Computed values

Task: estimate the r2SCAN with HSE06 band edges result for an Y$_\text{Ba}$ center in Ba(AsF$_6$)F (space group #2).
Answer: (+1/−1) CTL above the VBM 3.96 eV and (+1/−1) CTL below the CBM 2.43 eV

Q: What does HSE06+D3(BJ) give for Bi2Te3-type indium(III) telluride?
A: The density of states within about 0.2 eV of the Fermi energy is 0.175 states/eV per atom.

Task: estimate the r2SCAN result for Sr$_4$N$_2$ClF (space group #166).
Answer: computed smallest direct gap 2.22 eV

Q: What does r2SCAN give for Mg$_4$Ag$_5$ (space group #193)?
A: The Bader partial charge averaged over Mg sites is 1.54 e and the Bader partial charge averaged over Ag sites is -1.23 e.

Task: estimate the r2SCAN result for Ni$_4$Cu (space group #71).
Answer: luminous transmittance T$_{lum}$ for a 10 nm thin film 22 %, hyperbolic spectral bandwidth Δ(ħω) 0.00 eV and mean ε2 over 800–2500 nm (interband only, no Drude term) 46

Task: estimate the r2SCAN result for the zirconium nitride/H-terminated diamond (110) contact.
Answer: interfacial energy 0.67 J/m²

Task: estimate the r2SCAN+SOC result for Sc6AlGaSi4 (space group C2/m) (+1.6% biaxial strain in the (001) plane).
Answer: density of states within about 0.4 eV of the Fermi energy 0.521 states/eV per atom, strain energy E$_s$ 7.241 meV atom⁻¹ and average in-plane normal stress (+ tensile, − compressive) 3.715 GPa

Task: estimate the GW (G0W0@PBE) result for HfN (space group P63/mmc) (started as P63/mmc) (remark: doubtful).
Answer: average electron speed at the Fermi level 7.110 10⁵ m/s

Task: estimate the r2SCAN and r2SCAN+rVV10 result for K4CdAs2 (space group R-3m).
Answer: total (electronic + ionic) dielectric constant 7.7

Q: What does r2SCAN give for CaMoON$_2$ (space group #1)?
A: The electron band mass is 0.80 m_0.

Q: What does r2SCAN give for a neutral Vac$_\text{Si}$ center in CrB-type strontium monosilicide (space group #63) (Si-rich)?
A: The E$_f$ (unrelaxed) is 2.04 eV.

Q: What does GW (G0W0@r2SCAN) give for lanthanum diselenide (space group #14)?
A: The computed smallest direct gap is 1.48 eV, the Z$_{VBM}$ is 0.76, the Z factor at the conduction band edge is 0.79, the bandgap calculated with spin–orbit coupling (SOC) is 0.83 eV and the computed SOC-corrected minimum direct gap is 1.46 eV.
As measured, LaSe2 (P21/c) has a band gap of 1.06 eV (film, optical transmission).

Q: What does PBEsol give for V$_5$Ag (space group #10)?
A: The density of states within about 0.4 eV of the Fermi energy is 1.031 states/eV per atom.

Q: What does r2SCAN+rVV10 give for NbP$_2$S$_6$ (space group #1)?
A: The single-layer total magnetization is 1 μB per formula unit, the out-of-plane distance between a layer's outermost nuclei is 3.29 angstrom, the center-to-center distance between adjacent layers in the bulk is 6.34 angstrom and the shortest interlayer contact is 3.65 angstrom.

Q: What does r2SCAN give for RhIr$_8$ (space group #139)?
A: The electric field gradient (EFG) V$_{zz}$ at rhodium nuclei is -0.47 ×10²¹ V/m² and the asymmetry parameter η of the Rh EFG tensor is 0.00.

Task: estimate the r2SCAN result for a Zr$_2$NiPdCu$_2$In$_2$(001) slab (space group #115) (outermost layer ZrIn, subsurface NiCu and, on the other side, outermost layer PdCu, subsurface ZrIn).
Answer: mean surface energy γ 1.77 J/m² and mean tensile surface stress τ (in-plane average) 2.7 N/m

Q: What does PBEsol+SOC give for CeRu2As2 (space group I4/mmm) (+2% biaxial strain in the (001) plane, other dimensions held)?
A: The magnetization M is 0.11 μB/atom.
As measured, unstrained CeRu2As2 (I4/mmm) has a saturation moment per atom of 0.234 μB (powder, in a saturating field, along c, 2 K, high-field magnetisation along the easy axis).

Q: What does HSE06 give for a (001) film of Sc2ZrN3 (about 10 Å thick ({110} on the underlying cubic axes), with In for the outermost Sc) (remark: doubtful)?
A: The E$_{vac}$ − E$_F$ is 4.53 eV.

Task: estimate the r2SCAN+rVV10 result for tantalum disulfide (0001) (P6$_3$/mmc) on SrGeTeO$_6$ (0001) (P312).
Answer: smallest cross-interface atomic separation 3.02 angstrom and interfacial dipole shift 1.63 eV

Task: estimate the r2SCAN result for AcPaNi$_2$Si$_2$ (space group #164).
Answer: ε$_2$^inter(0.5 eV) 52, ε$_2$^inter(0.75 eV) 36, ε$_2$^inter(1 eV) 30, ε$_2$^inter(1.25 eV) 23, ε$_2$^inter(1.5 eV) 22 and ε$_2$^inter(2 eV) 21

Task: estimate the r2SCAN result for ThAu2 (space group P6/mmm).
Answer: 400–700 nm absorption cross section per volume of a sphere in water in the small-particle limit 22 μm²/μm³ and 700–1350 nm absorption cross section per volume of a sphere in water in the small-particle limit 5.2 μm²/μm³

Q: What does r2SCAN+rVV10 give for Bi$_2$MgF$_{12}$ (space group #2)?
A: The phonon cutoff frequency is 624 cm⁻¹, the frequency of the uppermost LO branch as q → 0 is 624 cm⁻¹, the average phonon frequency ⟨ω⟩ is 282 cm⁻¹, the Debye temperature from the first moment of the phonon density of states is 541 K, the maximum phonon gap is 64 cm⁻¹ and the zero-point energy correction is 52.4 meV atom⁻¹.

Q: What does HSE06 give for a chalcostibite copper antimony disulfide(010) slab (outermost layer CuSbS$_2$, subsurface CuSbS$_2$, from the bulk band edges)?
A: The surface electron affinity (EA) is 3.95 eV.
Measurements on CuSbS2 (Pnma) find a surface electron affinity of 3.43 eV (XPS).

Q: What does r2SCAN+rVV10 with HSE06 band edges give for AlGaAs$_2$ (100) (P$\bar{4}$m2) [zincblende (110)] grown on tin dioxide (100) (P4$_2$/mnm)?
A: The ΔE$_v$ (AlGaAs$_2$ relative to SnO$_2$) is 3.28 eV and the ΔE$_c$ (AlGaAs$_2$ relative to SnO$_2$) is 2.17 eV.